Calculated properties

1. TaRu2Al2 (I4/mmm): GGA-PBEsol enthalpy of formation -0.55 eV/atom
2. Nd$_{2}$ThC$_{3}$ (P$\bar{3}$m1, no. 164): r²SCAN (remark: 4f moments left out) site magnetic moment (max.) 0.41 Bohr magnetons, J$_{s}$ 0.18 T, Fermi-level spin polarization magnitude 49 %, min(E$_{non}$-FM) − E$_{FM}$ 6 meV per magnetic atom
3. C15 LaPt$_{2}$ (Fd$\bar{3}$m, no. 227): GGA-PBEsol lowest optical phonon frequency at Γ (imaginary shown as negative) 59.21 cm⁻¹, dimensionless electron–phonon coupling λ$_{el}$-ph 0.202, 300 K electron mean free path 9.592 nm
4. AgCrS$_{2}$ (R3m, no. 160): r²SCAN site magnetic moment (max.) 2.76 Bohr magnetons, J$_{s}$ 0.00 T, min(E$_{non}$-FM) − E$_{FM}$ -3 meV per magnetic atom; vs expt.: ordered moment 2.66 μB (for Cr, at 1.5 K, by neutron diffraction, on a powder)
5. Ba$_{2}$ZnPb (Fm$\bar{3}$m, no. 225): r²SCAN+rVV10 enthalpy of formation -0.51 eV/atom
6. Mn2Si (P-3m1): GGA-PBE average volume per atom 11.2 Å³/atom
7. CaP$_{2}$O$_{6}$ (I4$_{1}$cd, no. 110), non-spin-polarized: r²SCAN enthalpy of formation -2.68 eV/atom; vs expt.: CaP2O6 (amorphous): formation enthalpy -587 kcal/mol (298 K, glassy)
8. Sm3WO6(BO3) (P63): HSE (remark: 4f levels left out) calculated band-gap energy 4.88 eV